Na3USn2S6 (sodium uranium tin sulfide) [C2/m] by r2SCAN => maximum spin moment within an atomic sphere 1.25 Bohr magnetons
Rb3MnO3 (rubidium manganese oxide) [P2_1/c] by r²SCAN+U => Rb a-axis RMS displacement at 298 K 0.132 Å, u_rms(Rb) along b at 298 K 0.134 Å, 298 K rms displacement ⟨u_c²⟩^(1/2) of rubidium atoms 0.130 Å, Mn a-axis RMS displacement at 298 K 0.101 Å, u_rms(Mn) along b at 298 K 0.096 Å, 298 K rms displacement ⟨u_c²⟩^(1/2) of manganese atoms 0.099 Å
KCeF4 [Pnma] by HSE06 => largest sphere-integrated Ce moment magnitude 0.94 Bohr magnetons
Fe4Ni2Pt [P4/mmm] by r2SCAN => maximum on-site magnetic moment 3.18 Bohr magnetons, magnetization 1.85 T, modulus of the electron spin polarization P(E_F) 54 %, ferromagnetic stabilization energy relative to the lowest competing magnetic order 20 meV per magnetic atom
Zr4MnBi2 [I4/mcm] by r2SCAN => cell volume per atom 23.9 Å3/atom
alpha-WB [I4_1/amd], dilute limit of Si doping by r2SCAN (remark: it replaces B; with a chemical potential of -0.72 eV for the replaced atom) => heat of solution ΔH_sol from the pure element 1.63 eV
MgAl2P2 [P63/mmc] by PBEsol => bulk elastic modulus 75 GPa
CaHOF [R3m] by optB88-vdW => calculated bandgap energy 4.79 eV
C12H10Cl2ZnN2O4 [P-1] by vdW-DF-C09 (remark: doubtful: it includes the strain energy of another functional's geometry) => E_f -0.38 eV/atom
Mg4Ti4FeRu3Ni4 [P-43m] by r2SCAN => cell volume per atom 13.6 Å3/atom
NbVBr6 (niobium vanadium bromide) [Fm-3m] by PBEsol+DMFT => largest lasting magnetic moment of any d shell in the paramagnetic regime 2.939 Bohr magnetons, maximum instantaneous local moment of a d shell 3.041 Bohr magnetons
V2Ti2CN3 [Cmmm] by PET-OMat-S (machine-learned potential) => cell volume per atom 9.3 Å3/atom
defect chalcopyrite Ga2CdTe4, at 600 K by r²SCAN+rVV10 => phonon thermal conductivity in the a direction inside one 100 nm grain 1.1 W/m·K, grain-interior phonon thermal conductivity parallel to b at 100 nm grain size 1.1 W/m·K, phonon thermal conductivity in the c direction inside one 100 nm grain 1.2 W/m·K
Hf0.75Mn0.25B2 [P6/mmm], randomly mixed alloy by r2SCAN => cell volume per atom 9.6 Å3/atom
ScCu3Zn2 intermetallic [P6_3/mmc] by r2SCAN => maximum ρλ over the transport axes 10.1 ×10⁻¹⁶ Ω m²
Mg2Rh4Si3 (magnesium rhodium silicide) [Cmce] by r2SCAN => per-atom electron population of the occupied Rh(4d) states 8.6, band center ε_4d − E_F of occupied Rh states -3.03 eV, per-atom electron population of the occupied Si(3p) states 2.9, band center ε_3p − E_F of occupied Si states -4.38 eV
Y3NbRu4 intermetallic [P4/mmm] by LDA => E_f -0.30 eV/atom
CoPt9In2 intermetallic [P4/mmm] by r²SCAN + spin-orbit coupling => spin magnetization μ₀M 0.21 T
Cu4ScY2Ge2Si2 [Immm] by r2SCAN => Cu–Si nearest-neighbor distance 2.45 Å, Cu–Ge nearest-neighbor distance 2.49 Å, Sc–Ge nearest-neighbor distance 2.82 Å, Y–Cu nearest-neighbor distance 2.93 Å
Sr2Sn intermetallic [Pnma], temperature: 300, carriers: electrons, doping: 19 by r2SCAN => AMSET electron mobility along the second-best axis at 300 K 63 cm² V⁻¹ s⁻¹, Fröhlich scattering fraction for electrons in the impurity-free crystal at 300 K 99 %, polar optical phonon scattering rate of electrons in the pure crystal at 300 K 47.1 per ps, AMSET carrier mobility at an n-type doping level of 10¹⁹ cm⁻³ and T = 300 K 255 cm² V⁻¹ s⁻¹, n-type electrical conductivity from AMSET at a carrier density of 10¹⁹ cm⁻³ and T = 300 K 408 S/cm, AMSET-calculated best-axis power factor (PF) at 300 K, maximized over electron concentration 25.4 μW/(cm K²)
Nb5Ru4Si4 (niobium ruthenium silicide) [I4/m] by r2SCAN => R(450 nm) 54 %, R(550 nm) 61 %, R(633 nm) 61 %, R(650 nm) 60 %
Lu2TlC (lutetium thallium carbide) [P6_3/mmc] by r2SCAN => maximum ρλ over the transport axes 317 ×10⁻¹⁶ Ω m²
Fe7Pd3 intermetallic [C2/m] by r2SCAN => shear modulus μ 46 GPa, modulus of elasticity 127 GPa [measured: Fe7Pd3 (alloy, Fm-3m): Young's modulus 72 GPa (295 K, vibrating reed)]
CdBr2 (cadmium bromide), two-dimensional (2D) nanosheet, on the lattice of CdCl2 by PBEsol+SOC => calculated bandgap energy 3.08 eV
TbAl2Si2 (terbium aluminum silicide) [P-3m1], (11-20) face, 4.2 Å film by SevenNet-l3i5 (machine-learned potential) => surface formation energy 1.06 J/m^2
Gd2Ti2O7 (gadolinium titanium oxide) [C2/m] by r2SCAN => splitting between the top valence band and the next same-spin band 0.21 eV
TaMn3Pt12 intermetallic [P4/mmm] by r2SCAN => magnitude of m_s(Mn) with SOC 4.09 Bohr magnetons, net spin moment μ_S from a spin-orbit calculation 14.10 μB per formula unit
BaNi2SnSb [P4/nmm] by r2SCAN => DOS at E_F with SOC 0.60 per eV per atom
Ti3Te3S [P2_1/m] by r2SCAN => EFG tensor eigenvalue V_zz for S 0.74 ×10²¹ V/m², EFG asymmetry parameter η at the S site 0.70, magnitude of the S quadrupole coupling constant 1.24 MHz, highest zero-field quadrupole resonance frequency of the S nuclei 0.671 MHz
K4Sc14S21 (potassium scandium sulfide) [Cm], (001) face by r2SCAN => surface formation energy 0.36 J/m^2
C5H9NS2 [P-1] by r²SCAN+rVV10 => bulk elastic modulus 11 GPa
La4Pd2In5 intermetallic [P2/m] by r2SCAN => L* value 78, CIE a* 1, b* 6, chroma C* 6